Calculated properties

| compound | symmetry | system | experiment | method | remark | conduction band minimum below the vacuum level [eV] |
|---|---|---|---|---|---|---|
| orthorhombic barium chloride | Pnma, #62 | (001) slab, film thickness 4.7 Å | - | rev-vdW-DF2 | - | 2.36 |
| ordered In0.5Ga0.5Se0.5Te0.5 | - | freestanding sheet | - | PBE+D3(BJ) | doubtful | 4.35 |
| 3R-tungsten disulfide | R3m, #160 | freestanding sheet, 5 ML | - | DFT-LDA | doubtful | 3.83 |
| Pb3S2Se | Imm2, #44 | (100) slab, film thickness 8.6 Å | - | WC | - | 3.55 |
| BiInS3 | - | freestanding sheet | - | DFT (PBEsol) | - | 4.78 |
| GeCrTe3 | - | sheet | - | LAK | - | 4.39 |
| ordered AlP0.6As0.4 | R3m, #160 | (11-20) slab, film thickness 5.9 Å | - | r2SCAN meta-GGA | - | 5.13 |
| SnGe2SeTe2 | P3m1 | (11-20) surface, 4.2 Å film | - | HSE06@PBE | - | 3.76 |
| B1 calcium selenide | - | (001) slab, film thickness 8.8 Å | CaSe (Fm-3m): surface electron affinity = 2.32 eV (temperature dependence of conductivity and thermionic emission) | PBE+D3 | - | 2.44 |
| InNbN2Br2 | - | freestanding sheet | - | DFT (PBEsol) | doubtful | 4.71 |
| GeSb2Te4 | - | sheet | - | DFT (PBE) | doubtful | 4.17 |
| zinc silicon nitride (ZnSiN2) | P3m1, #156 | (11-20) slab, film thickness 4.6 Å | - | PBEsol+D3(BJ) | - | 4.48 |
| AlBN2 | Pmc21, #26 | (010) slab, film thickness 20.1 Å | - | DFT (PBEsol) | - | 3.13 |
| ordered Mg0.5Zn0.5Se | - | (11-20) thin film, ca. 8 Å thick, outermost selenium exchanged for tellurium | - | HSE06@PBE | - | 3.26 |
| MoSeTe | P-3m1, #164 | freestanding sheet, 3 ML | - | PBE+D3(BJ) | doubtful | 3.67 |
| NbWReS6 | Cm | sheet, 2 layers | - | DFT-LDA | doubtful | 4.61 |
| Sb2OS2 | P4/nmm | sheet, 1 layer | - | revPBE+D3(BJ) | - | 4.09 |
| β-Sn3N4 | P63/m | (0001) surface, 8.6 Å film | - | DFT (PBEsol) | - | 5.73 |
| rhombohedral molybdenum disulfide | - | freestanding sheet, 1 layer thick | MoS2 (P63/mmc): surface electron affinity = 4 eV | DFT-LDA | - | 4.40 |
| Pb2SnS2Se | P3m1, #156 | (11-20) slab, film thickness 8.5 Å | - | WC | - | 3.34 |
| wurtzite gallium phosphide | - | (10-10) slab, film thickness 13.4 Å | GaP (cubic, F-43m): surface electron affinity = 4 eV | DFT (PBE) | - | 3.85 |
| PbSO3 | P21/m | (010) surface, 8.1 Å film | - | LAK | - | 3.45 |
| ordered Sn0.5Ge0.5S | - | freestanding sheet, in-plane uniaxial ε = +1.5%, ⊥ shortest lattice translation | - | r2SCAN meta-GGA | - | 3.83 |
| WMoSe4 | - | neutral Mo vacancy in a sheet, 36-atom cell | - | DFT (PBEsol) | - | 4.89 |